Pb₅Ge₃O₁₁ (PGO) in P3; r²SCAN+rVV10; second-order elastic constant C33 99.5 GPa; second-order elastic constant C44 22.2 GPa; second-order elastic constant C66 22.7 GPa; vs measured: C33 94.2 GPa (298 K, ultrasonic), C44 22.3 GPa (298 K, ultrasonic), C66 21.1 GPa (298 K, ultrasonic)
LuHfNbO₆ in P3̄1c; GGA-PBEsol; second-order elastic constant C33 177.9 GPa; second-order elastic constant C44 88.65 GPa; Poisson's ratio from the Hill-averaged bulk and shear moduli 0.288; longitudinal wave speed cL in a polycrystal 5.871 km/s; aggregate shear-wave velocity VS 3.203 km/s; Debye temperature from elastic wave velocities 456.4 K